Computed values

Sc2PdLi [#71] was studied in r2SCAN+D3(BJ)-ATM, where its volume equals 18.1 Å³/atom.
MgCN2 [#62] (under an applied pressure of 3 GPa) was studied in PET-OMat-S (machine-learned potential), where its volume equals 10.5 Å³/atom.
Within r2SCAN, K3TlF6 [P21/c] is found to have a volume of 18.3 Å³/atom. In experiments on K3TlF6 (Fd-3), the volume is 17.80 Å³/atom (diffraction).
Within PBEsol, monoclinic AlNbO4 [C2/m] (-0.75% uniaxial strain along [010]) is found to have a volume of 11.7 Å³/atom.
Within r2SCAN, Al2WO5 [C2/m] is found to have a volume of 10.9 Å³/atom.
Within r2SCAN, FeNi3S4 [#215] (remark: doubtful) is found to have a volume of 17.0 Å³/atom.
Within PBEsol, VCo [#11] is found to have a volume of 11.3 Å³/atom.
CsZr2(AsO4)3 [R-3c] was studied in r2SCAN+rVV10, where its volume equals 16.3 Å³/atom.
Within revPBE, spinel CdIn2O4 [#227] is found to have a volume of 14.8 Å³/atom. In experiments on it, the volume is 13.75 Å³/atom (diffraction).
TaCu [#123] was studied in PBEsol, where its volume equals 14.6 Å³/atom.
Within PBEsol, FrLiHgTe2 [#119] is found to have a volume of 33.2 Å³/atom.
RuCoSi4 [#166] was studied in r2SCAN, where its volume equals 13.7 Å³/atom.
PdRh4Pt3Ag4 [#8] was studied in HSE06, where its volume equals 15.3 Å³/atom.
Within r2SCAN, Sc2InC [#194] is found to have a volume of 18.6 Å³/atom.
BaSn3O4 [#190] was studied in PBEsol, where its volume equals 18.8 Å³/atom.
Within r2SCAN, Ti4SiN3 [#194] is found to have a volume of 10.9 Å³/atom.
MnPdF6 [R-3] was studied in r2SCAN, where its volume equals 12.2 Å³/atom.
Within r2SCAN+SOC, VZn2Al [C2/m] is found to have a volume of 13.7 Å³/atom.
In6S7 [#11] was studied in optB88-vdW, where its volume equals 23.7 Å³/atom. When it is measured, the volume is 22.86 Å³/atom (diffraction).
ZrV [#129] was studied in r2SCAN, where its volume equals 19.2 Å³/atom.
Within HSE06+D3, AlB31N32 [#44] is found to have a volume of 8.9 Å³/atom.
B20 PtAl [#198] was studied in r2SCAN, where its volume equals 14.5 Å³/atom.
SnReS3Se [#12] was studied in r2SCAN+D3(BJ), where its volume equals 20.9 Å³/atom.
La2CoGaO6 [#148] was studied in r2SCAN, where its volume equals 11.4 Å³/atom.
Within HSEsol, CdHgS2 [#26] is found to have a volume of 24.9 Å³/atom.
Ag7PbP3S12 [#14] was studied in optB86b-vdW, where its volume equals 21.3 Å³/atom. When it is measured, the volume is 21.37 Å³/atom (293 K, diffraction).
Within r2SCAN, CaIr2O5 [#62] is found to have a volume of 11.0 Å³/atom.
MgNbRuRh [#216] was studied in r2SCAN, where its volume equals 15.1 Å³/atom.
Within r2SCAN+rVV10, Rb2HoBiSe4 [P2/m] is found to have a volume of 30.7 Å³/atom.
Within r2SCAN, Ba3Sb2O8 [#166] is found to have a volume of 17.6 Å³/atom.
Within BEEF-vdW, Ta2NbC3 [#129] is found to have a volume of 11.3 Å³/atom.
Within PBEsol, Ta2VC2Si [#107] is found to have a volume of 13.0 Å³/atom.